Calculated properties

Task: estimate the WC result for Sc4N (Cmce).
Answer: electronic density of states near the Fermi level (within about 0.2 eV) 1.878 states/eV per atom

Task: estimate the r2SCAN result for a-NiIrCa (atomic ratio Ni:Ir:Ca = 61:34:5) (remark: a learned potential made the glass).
Answer: mass density 13.223 g/cm3 and formation energy relative to the pure elements 0.129 eV atom⁻¹

Q: What does r2SCAN with HSE06 band edges give for N on Ga's site in Zn2GaPN4 (I-4)?
A: The (+/2+) charge transition level above the VBM is 0.72 eV, the (+/2+) charge transition level below the CBM is 3.16 eV, the (0/+) charge transition level above the VBM is 1.29 eV, the (0/+) charge transition level below the CBM is 2.59 eV, the (-/0) charge transition level above the VBM is 2.30 eV and the (-/0) charge transition level below the CBM is 1.58 eV.

Q: What does r2SCAN+rVV10 and r2SCAN give for spinel Sc2CdSe4?
A: The effective longitudinal optical phonon frequency is 32 meV.

Task: estimate the RPA@r2SCAN result for HfTa2C3 (hafnium tantalum carbide) (Immm, no. 71).
Answer: formation energy from the elements -0.86 eV atom⁻¹

Task: estimate the r2SCAN result for the Sr-Mg-Ag-Zn compound Sr2MgAg3Zn4 (P-4m2, no. 115).
Answer: CIE L* 91, CIELAB a* (+ red, − green) -1, b* 6 and C* (CIELAB color) 6

Q: What does MACE-MPA-0 (machine-learned potential) give for the Hf-Ti-Mo-Co compound HfTiMoCo (P4mm, no. 99)?
A: The formation energy from the elements is -0.24 eV atom⁻¹.

Q: What does TASK give for RuO4 (C2/c) (at 1 GPa)?
A: The theoretical min. direct gap is 3.235 eV.

Task: estimate the r2SCAN result for Cs2PbO6H6 (R-3, no. 148).
Answer: Cs 5p PDOS per atom integrated over occupied states 5.9, centroid of the occupied Cs 5p PDOS (E_VBM = 0) -5.85 eV, Pb 6s PDOS per atom integrated over occupied states 1.0, centroid of the occupied Pb 6s PDOS (E_VBM = 0) -6.83 eV, Pb 6p PDOS per atom integrated over occupied states 1.0 and centroid of the occupied Pb 6p PDOS (E_VBM = 0) -3.28 eV

Q: What does r2SCAN give for Pr2(HPO3)3·H2O (P21/c, no. 14) (remark: 4f levels left out)?
A: The theoretical smallest valence-to-conduction band separation at the same k-point is 6.26 eV.

Task: estimate the HSE06 result for the Nb-Cu compound NbCu2 (I4/mmm, no. 139).
Answer: C13 120.5 GPa, C33 190.8 GPa, C44 92.99 GPa, Voigt-Reuss-Hill Poisson ratio ν_VRH 0.350, v_L (polycrystal) 4.952 km/s and v_t (polycrystal) 2.382 km/s

Task: estimate the r2SCAN+rVV10 shifted to the HSE06 gap result for KNaRhCl6 (potassium sodium rhodium chloride) (P312, no. 149).
Answer: theoretical energy difference ΔE (absorption onset minus band gap) 0.21 eV, E_onset (direct absorption, α = 10/μm) 1.53 eV, direct-transition absorption coefficient α(589 nm) 6.9 per μm and ideal solar cell efficiency η (thickness L = 0.5 μm, direct absorption) 25.2 %

Task: estimate the HSE06 + SOC result for Ba3MgGe2 (Ibam).
Answer: thermopower S (undoped, c direction, 300 K) -252 μV K⁻¹, thermopower S (undoped, c direction, 600 K) -136 μV K⁻¹ and thermopower S (undoped, c direction, 900 K) -83 μV K⁻¹

Task: estimate the HSE06 + SOC result for Bi3InSn2Se8 (bismuth indium tin selenide) (C2/m, no. 12).
Answer: electrical conductivity per relaxation time σ/τ of the undoped material at 300 K 0.35 ×10¹⁸ per Ω m s, electrical conductivity per relaxation time σ/τ of the undoped material at 600 K 2.1 ×10¹⁸ per Ω m s and electrical conductivity per relaxation time σ/τ of the undoped material at 900 K 4.5 ×10¹⁸ per Ω m s

Experiment gives HgSe (zincblende, F-43m) a bulk modulus of 51.7 GPa.
Q: What does r2SCAN give for rock-salt mercury(II) selenide?
A: The bulk modulus B is 67 GPa.

Q: What does r2SCAN with HSE06 band edges give for substitutional S on the P site in tetragonal zinc diphosphide (8b site (0.01, 0.02, 0.37))?
A: The (0/+) charge transition level above the VBM is 1.47 eV, the (0/+) charge transition level below the CBM is 0.68 eV, the (-/0) charge transition level above the VBM is 1.68 eV and the (-/0) charge transition level below the CBM is 0.47 eV.

Q: What does PET-OMat-S (machine-learned potential) give for Cr6O (P-31m)?
A: The modulus of rigidity (Hill average) is 22.75 GPa, the Hill-averaged Young's modulus is 59.08 GPa, the C11 is 76.03 GPa, the C12 is 41.01 GPa, the C13 is 25.00 GPa and the C33 is 106.3 GPa.

Task: estimate the r2SCAN result for Ca8RhSn2 (C2/m).
Answer: theoretical E_g 0.00 eV

Q: What does r2SCAN give for Zn6Cd3Se3AsTe5 (Cm, no. 8) (pair in the middle configuration) (remark: doubtful: the k-mesh, or the interpolation on it, may be too coarse)?
A: The defect–defect interaction energy (negative if attractive) is -0.004 eV.

Task: estimate the TM result for Al2Cu2PtIrZr2 (P-4m2, no. 115).
Answer: electronic density of states near the Fermi level (within about 0.2 eV) 0.563 states/eV per atom

Task: estimate the r2SCAN result for NbMn6FeAs2 (niobium manganese iron arsenide) (P4mm, no. 99).
Answer: cell volume per atom 14.5 A^3/atom

Task: estimate the HSE06 result for La2Li2O2TeSe (P4mm, no. 99).
Answer: theoretical E_g 3.04 eV

Task: estimate the r2SCAN result for amorphous Si0.9Ti0.1O1.71N0.19 on Si3Ge (remark: a learned potential made the glass; this method failed its lab check).
Answer: volumetric mass density of the gate dielectric 2.327 g/cm3 and ε_inf (insulator) 2.421

Task: estimate the r2SCAN+U result for BaFe2Nb4O14 (barium iron niobium oxide) (P-1, no. 2).
Answer: normalized volume derivative of the magnetic moment, (V/M)(dM/dV) 0.01 and bulk modulus 32.0 GPa

Task: estimate the r2SCAN+rVV10 with HSE06 band edges result for a H monovacancy in C10H12La2O16 (P21/c, no. 14) (4e (0.3, 0.72, 0.01)).
Answer: (0/+) charge transition level above the VBM 1.49 eV, (0/+) charge transition level below the CBM 4.05 eV, (-/0) charge transition level above the VBM 3.70 eV and (-/0) charge transition level below the CBM 1.84 eV

Task: estimate the r2SCAN result for ZrTeO5 (C2/c) (at 300 K).
Answer: upper cut-off frequency enclosing 50% of the integrated spectral thermal conductivity κ(ω) 93 1/cm and upper cut-off frequency enclosing 90% of the integrated spectral thermal conductivity κ(ω) 204 1/cm

Q: What does r2SCAN + SOC give for free carriers (electrons) in Sr2ZnAs2 (strontium zinc arsenide) (Cmc21, no. 36) (remark: The undoped crystal's own electrons and holes change the coefficient by 10 μV/K or more up to 10¹⁸ per cm³ at 900 K, and the second set's often at heavier doping and lower temperature too. Those values hang on the gap, and on giving electrons and holes the same relaxation time. r2SCAN usually makes a gap too narrow. HSE06 gives these bands a gap of 1.12 eV)?
A: The maximum PF/τ at 300 K with a Seebeck coefficient of at least 100 μV/K in magnitude is 1.5 ×10¹⁰ W/(m K² s), the maximum PF/τ at 600 K with a Seebeck coefficient of at least 100 μV/K in magnitude is 9.9 ×10¹⁰ W/(m K² s) and the maximum PF/τ at 900 K with a Seebeck coefficient of at least 100 μV/K in magnitude is 20 ×10¹⁰ W/(m K² s).

Task: estimate the r2SCAN+rVV10 result for BaAg3Sb2 (barium silver antimonide) (P-3m1, no. 164).
Answer: first-neighbor distance r(Ag–Sb) 2.82 Å, shortest Ag–Ag bond length 2.90 Å and first-neighbor distance r(Ba–Sb) 3.46 Å

Q: What does r2SCAN+rVV10 give for K3Tb2SbTe6 (C2/m) (remark: 4f levels left out)?
A: The convex hull distance ΔE_hull is 3 meV per atom, the ρ is 5.21 g/cm3 and the E_form (SOC) is -1.295 eV atom⁻¹.

Q: What does r2SCAN give for Mg2Sr Laves phase?
A: The shortest Mg–Mg bond length is 3.20 Å and the first-neighbor distance r(Sr–Mg) is 3.74 Å.

Task: estimate the rev-vdW-DF2 result for Sn2As2Se5 (P-3m1, no. 164) (P-3m1-ordered, unlike-pair fraction 14%).
Answer: theoretical E_g 0.00 eV

Experimentally, CeO2 (Fm-3m) has an electronic permittivity of 5.31 (single crystal, transmissivity and reflectivity).
Q: What does B3LYP give for cubic ceric oxide?
A: The high-frequency dielectric constant ε_∞ is 5.93.